Calculated properties

amorphous Ta2O5-Sc2O3-HfO2 (15 mol% Sc2O3 and 13.1 mol% HfO2, balance Ta2O5) by r²SCAN (remark: a learned potential made the glass) => static relative permittivity 20.225
Ag2SnGeBr6 (#146), sulfur at the bromine position (site 1 of 2), 1 in every 18 substituted by r²SCAN => calculated largest energy gap near the Fermi level 1.837 eV, calculated E_LUMO − E_HOMO 0.000 eV
Ba4GaI2Br (#10) by HSE => calculated energy gap 0.00 eV
Sr2Zn7Al (#115) by r²SCAN => 11 component of the elastic stiffness tensor in Voigt notation 100 GPa, 12 component of the elastic stiffness tensor in Voigt notation 19.8 GPa, 13 component of the elastic stiffness tensor in Voigt notation 48.7 GPa, 33 component of the elastic stiffness tensor in Voigt notation 78.8 GPa, 44 component of the elastic stiffness tensor in Voigt notation 35.8 GPa, 66 component of the elastic stiffness tensor in Voigt notation 23.6 GPa
CaYb2O4 (Pnma) by HSE => calculated direct band gap 4.67 eV
Cu2ZnGeTe4 (#82), electrons as charge carriers by r²SCAN + spin-orbit coupling (remark: The undoped crystal's own electrons and holes change the coefficient by 10 μV/K or more up to 10¹⁹ per cm³ at 300 K, up to 10²⁰ at 600 K and up to 10²⁰ at 900 K, and the second set's often at heavier doping and lower temperature too. Those values hang on the overlap, and on giving electrons and holes the same relaxation time. r2SCAN can close a real gap. HSE06 gives these bands a gap of 0.37 eV) => thermoelectric power at 600 K and a carrier density of 1e+18 cm⁻³ -16 μV K⁻¹, thermoelectric power at 600 K and a carrier density of 1e+19 cm⁻³ -28 μV K⁻¹, thermoelectric power at 600 K and a carrier density of 1e+20 cm⁻³ -87 μV K⁻¹, thermoelectric power at 600 K and a carrier density of 1e+21 cm⁻³ -62 μV K⁻¹
CrMnPt14 (#123) by r²SCAN => net magnetic moment μ 0.14 μB per atom
SrGaF6 (#225) by r²SCAN => magnetic Curie temperature 59 K, mean-field estimate of the ordering temperature 131 K, Weiss constant θ 131 K, magnon bandwidth 567 meV
Ag3AsS4 (#31), sulfur vacancy defect, 2a position (0, 0.1, 0.61), optimal growth conditions for forming this defect by r²SCAN with HSE06 band edges (remark: further charges may be stable) => defect formation energy at mid-gap 0.61 eV
β-SbO2 (#15) by HSE => calculated energy gap 3.51 eV; vs measured: SbO2 (Pna21): band gap 3.26 eV (powder, UV-vis absorption at room temperature)
NaPd2H (Fd-3m) by optB88-vdW (remark: without LO-TO splitting) => highest-frequency Γ mode without LO–TO splitting 1329 1/cm
ScRh2Ga3 (Cmcm) by r²SCAN => number of electrons in occupied 3d states per Sc atom 1.7, DOS-weighted average of E − EF over occupied Sc 3d states -2.09 eV, number of electrons in occupied 4d states per Rh atom 8.4, DOS-weighted average of E − EF over occupied Rh 4d states -2.96 eV, number of electrons in occupied 4s states per Ga atom 1.1, DOS-weighted average of E − EF over occupied Ga 4s states -7.05 eV